DFT results

1. VCa2F8 (C2/m): r2SCAN+U quadrupole coupling size (V) 5.87 MHz, highest NQR line (V) 1.25 MHz
2. PtRhFe4 (F-43m): r2SCAN absorption of a small sphere in water (400 to 700 nm) 10 μm²/μm³, absorption of a small sphere in water (700 to 1350 nm) 4.5 μm²/μm³
3. LiNiRhSc (F-43m): HSE06 volume 14.0 Å³ per atom
4. Al4C2SeS (I-4), As_{Se} defect: the study of a defect (r2SCAN, against HSE06's band edges) defect's formation energy in mid-gap, under the growth that favours it 1.56 eV
5. Pt6Ni5 (P2/m): r2SCAN mean Bader charge (Ni) 0.45 e, mean Bader charge (Pt) -0.38 e
6. CaY2CBi (P4/mmm): r2SCAN resistivity times mean free path along worst axis 23.2 ×10⁻¹⁶ Ω m²
7. Co3BaO6 (C2/m), at 300 K: r2SCAN+U median free path (heat carriers) 29 nm, median speed (heat carriers) 4.4 km/s, median lifetime (heat carriers) 6.5 ps
8. Cu3Zr4P8 (P-4m2): r2SCAN elastic constant (C11) 248 GPa, elastic constant (C12) 77.9 GPa, elastic constant (C13) 94.6 GPa, elastic constant (C33) 201 GPa, elastic constant (C44) 75.5 GPa, elastic constant (C66) 80.6 GPa
9. TaON (C2/m), Si on N's site, site 4i at 0.05 0 0.86: r2SCAN with HSE06 band edges (remark: further charges may be stable) zero phonon line (hole capture at charge -1) 2.76 eV, relaxation energy (hole capture at charge -1) 0.46 eV, mean phonon energy (hole capture at charge -1) 57 meV, lower bound on the Huang Rhys factor (hole capture at charge -1) 8.0, emission peak if radiative (hole capture at charge -1) 2.31 eV
10. CrGa2NiO6 (C2/c): r2SCAN+U field gradient Vzz (Ni) -0.46 ×10²¹ V/m², field gradient's asymmetry (Ni) 0.55, quadrupole coupling size (Ni) 1.81 MHz, highest NQR line (Ni) 0.947 MHz, field gradient Vzz (Ga) -3.81 ×10²¹ V/m², field gradient's asymmetry (Ga) 0.53
11. ZnCu2Sr2O2Se2 (I4/mmm): r2SCAN mean longitudinal polar phonon 33 meV
12. InV2C (R-3m): r2SCAN electrons per atom (filled shells, V 3d) 3.9, band centre from the Fermi level (filled shells, V 3d) -2.53 eV, electrons per atom (filled shells, In 5s) 1.1, band centre from the Fermi level (filled shells, In 5s) -6.22 eV, electrons per atom (filled shells, In 5p) 2.3, band centre from the Fermi level (filled shells, In 5p) -3.73 eV
13. RuSrO3 (Cmcm): r2SCAN shear modulus 93.0 GPa, Young's modulus 236 GPa, Poisson ratio 0.27, density 6.47 g/cm³, hydrostatic bulk modulus 164 GPa, universal anisotropy index 0.43 [experiment: RuSrO3 (Pnma): shear modulus = 60.1 GPa (sound velocities), Young's modulus = 161 GPa (sound velocities), Poisson's ratio = 0.343 (polycrystal, 97% dense, ultrasonic pulse-echo); RuSrO3 (orthorhombic perovskite, Pnma): bulk modulus = 192 GPa (powder, 300 K, high-pressure XRD equation of state); RuSrO3 (orthorhombic, Pnma): density = 6.484 g/cm³]
14. Ba2ScMoO6 (I4/mmm): HSE06 calculated least direct gap 1.15 eV
15. Cd4ScLi3 (P4/mmm): r2SCAN width of hyperbolic range 0.00 eV, mean interband ε2 from 800 to 2500 nm 30
16. Zn2La8Ge (C2/m): r2SCAN width of hyperbolic range 0.00 eV, mean interband ε2 from 800 to 2500 nm 55